First-principles data

| Compound | Symmetry | Functional | Result | measured |
|---|---|---|---|---|
| trigonal InSn2Te3 | P-3m1, trigonal | r2SCAN+rVV10 | G-modulus 22 GPa; modulus of elasticity 58 GPa | - |
| rhombohedral Sb16Te3 | R-3m, rhombohedral | r2SCAN+rVV10 | G-modulus 25.5 GPa; modulus of elasticity 62.8 GPa; Poisson coefficient 0.23; crystallographic density Dx 6.55 g cm⁻³; bulk modulus under hydrostatic loading 35.7 GPa; universal elastic anisotropy index 3.1 | - |
| trigonal CNb2SeTe | P3m1, trigonal | r2SCAN+rVV10 | G-modulus 48.0 GPa; modulus of elasticity 117 GPa; Poisson coefficient 0.21; crystallographic density Dx 7.26 g cm⁻³; bulk modulus under hydrostatic loading 56.4 GPa; universal elastic anisotropy index 3.1 | - |
| orthorhombic Li2Rb2Te4Zr | C222, orthorhombic | r2SCAN+rVV10 | G-modulus 9.3 GPa; modulus of elasticity 23.3 GPa; Poisson coefficient 0.26; crystallographic density Dx 4.13 g cm⁻³; bulk modulus under hydrostatic loading 15.9 GPa; universal elastic anisotropy index 0.19 | - |
| Sc6MnSb2 | P-62m | r²SCAN | G-modulus 42.5 GPa; modulus of elasticity 105 GPa; Poisson coefficient 0.24; crystallographic density Dx 4.59 g cm⁻³; bulk modulus under hydrostatic loading 66.6 GPa; universal elastic anisotropy index 0.46 | - |
| tetragonal Hf4MnPd3 | P4/mmm, tetragonal | r²SCAN | G-modulus 44.1 GPa; modulus of elasticity 122 GPa; Poisson coefficient 0.38; crystallographic density Dx 13 g cm⁻³; bulk modulus under hydrostatic loading 165 GPa; universal elastic anisotropy index 0.11 | - |
| monoclinic AlGa2La | C2/m, monoclinic | r²SCAN | G-modulus 56.1 GPa; modulus of elasticity 135 GPa; Poisson coefficient 0.20; crystallographic density Dx 5.83 g cm⁻³; bulk modulus under hydrostatic loading 75.7 GPa; universal elastic anisotropy index 0.34 | - |
| triclinic PS4Sb | P-1, triclinic | r2SCAN+rVV10 | G-modulus 6 GPa; modulus of elasticity 15 GPa | - |
| hexagonal CNbScSn | P6_3mc, hexagonal | r²SCAN | G-modulus 85.7 GPa; modulus of elasticity 212 GPa; Poisson coefficient 0.24; crystallographic density Dx 6.70 g cm⁻³; bulk modulus under hydrostatic loading 135 GPa; universal elastic anisotropy index 0.00 | - |
| MgBeSi2P4 | I-4 | r²SCAN | G-modulus 52 GPa; modulus of elasticity 130 GPa | - |
| tetragonal InIr4Li5Sc4Sn5Ti | I-4, tetragonal | r²SCAN | G-modulus 61 GPa; modulus of elasticity 155 GPa | - |
| perovskite CeO3Sr | - | r²SCAN | G-modulus 54 GPa; modulus of elasticity 142 GPa | - |
| Sr24Ca7GeO32 | R3m | r²SCAN | G-modulus 57 GPa; modulus of elasticity 141 GPa | - |
| monoclinic GeO5SrZr | C2/c, monoclinic | r²SCAN | G-modulus 47 GPa; modulus of elasticity 122 GPa | - |
| monoclinic CrCuO2 | C2/m, monoclinic | r2SCAN+U | G-modulus 61.2 GPa; modulus of elasticity 164 GPa; Poisson coefficient 0.34; crystallographic density Dx 5.62 g cm⁻³; bulk modulus under hydrostatic loading 160 GPa; universal elastic anisotropy index 2.1 | CrCuO2 (R-3m): bulk modulus 156.7 GPa (powder, high-pressure X-ray diffraction) |
| rhombohedral BSe3V | R-3, rhombohedral | r2SCAN+rVV10 | G-modulus 25.7 GPa; modulus of elasticity 65.4 GPa; Poisson coefficient 0.27; crystallographic density Dx 5.29 g cm⁻³; bulk modulus under hydrostatic loading 40.3 GPa; universal elastic anisotropy index 3.4 | - |
| monoclinic As2Mo | C2/m, monoclinic | r²SCAN | G-modulus 95.3 GPa; modulus of elasticity 236 GPa; Poisson coefficient 0.24; crystallographic density Dx 8.02 g cm⁻³; bulk modulus under hydrostatic loading 148 GPa; universal elastic anisotropy index 0.31 | - |
| orthorhombic CaMg4 | Immm, orthorhombic | r²SCAN | G-modulus 21.0 GPa; modulus of elasticity 51.8 GPa; Poisson coefficient 0.23; crystallographic density Dx 1.73 g cm⁻³; bulk modulus under hydrostatic loading 31.8 GPa; universal elastic anisotropy index 0.25 | - |
| tetragonal CuPd5V4 | P4/m, tetragonal | GGA-PBEsol | G-modulus 94 GPa; modulus of elasticity 246 GPa | - |
| orthorhombic Ga9Lu3Pt2 | Imm2, orthorhombic | r²SCAN | G-modulus 33 GPa; modulus of elasticity 88 GPa | - |
| tetragonal B2Ta | I4_1/amd, tetragonal | r²SCAN | G-modulus 209 GPa; modulus of elasticity 515 GPa; Poisson coefficient 0.23; crystallographic density Dx 12.3 g cm⁻³; bulk modulus under hydrostatic loading 320 GPa; universal elastic anisotropy index 0.08 | B2Ta (AlB2-type hexagonal, P6/mmm): bulk modulus 336.3 GPa (powder, equation of state from high-pressure X-ray diffraction); B2Ta (P6/mmm): shear modulus 228 GPa (powder), Young's modulus 550 GPa, density 12.58 g/cm³ |
| monoclinic ClLa3O8Si2 | C2/c, monoclinic | r²SCAN | G-modulus 44.9 GPa; modulus of elasticity 118 GPa; Poisson coefficient 0.32; crystallographic density Dx 5.08 g cm⁻³; bulk modulus under hydrostatic loading 106 GPa; universal elastic anisotropy index 0.26 | - |
| hexagonal AsNiPd | P-62m, hexagonal | r²SCAN | G-modulus 27 GPa; modulus of elasticity 78 GPa | - |
| orthorhombic GeHoPt | Pnma, orthorhombic | r²SCAN | G-modulus 60.6 GPa; modulus of elasticity 158 GPa; Poisson coefficient 0.31; crystallographic density Dx 12.6 g cm⁻³; bulk modulus under hydrostatic loading 134 GPa; universal elastic anisotropy index 0.32 | - |
| orthorhombic InMg2Pt3 | Cmmm, orthorhombic | r²SCAN | G-modulus 70.3 GPa; modulus of elasticity 183 GPa; Poisson coefficient 0.30; crystallographic density Dx 12.8 g cm⁻³; bulk modulus under hydrostatic loading 151 GPa; universal elastic anisotropy index 0.31 | - |
| tetragonal FeGaRh2 | P4/mmm, tetragonal | r²SCAN | G-modulus 75.2 GPa; modulus of elasticity 202 GPa; Poisson coefficient 0.34; crystallographic density Dx 10.2 g cm⁻³; bulk modulus under hydrostatic loading 216 GPa; universal elastic anisotropy index 1.8 | - |
| monoclinic Cs3KSn2Zn2 | Pm, monoclinic | r²SCAN | G-modulus 5.4 GPa; modulus of elasticity 14.3 GPa; Poisson coefficient 0.32; crystallographic density Dx 3.99 g cm⁻³; bulk modulus under hydrostatic loading 13.1 GPa; universal elastic anisotropy index 2.6 | - |
| orthorhombic MoRu5V6 | Cmmm, orthorhombic | r²SCAN | G-modulus 114 GPa; modulus of elasticity 297 GPa; Poisson coefficient 0.30; crystallographic density Dx 9.27 g cm⁻³; bulk modulus under hydrostatic loading 251 GPa; universal elastic anisotropy index 0.05 | - |
| trigonal BiSb2 | P-3m1, trigonal | r2SCAN+rVV10 | G-modulus 23 GPa; modulus of elasticity 58 GPa | - |
| Ta5Fe5Ru5Ga3Al2 | P4/nmm | r²SCAN | G-modulus 122 GPa; modulus of elasticity 304 GPa | - |
| orthorhombic AlBa2BiTe5 | Cmc2_1, orthorhombic | r2SCAN+rVV10 | G-modulus 15.4 GPa; modulus of elasticity 39.9 GPa; Poisson coefficient 0.30; crystallographic density Dx 5.89 g cm⁻³; bulk modulus under hydrostatic loading 32.3 GPa; universal elastic anisotropy index 1.6 | - |
| Y4NiMnCr2O12 | P-1 | r²SCAN | G-modulus 99 GPa; modulus of elasticity 255 GPa | - |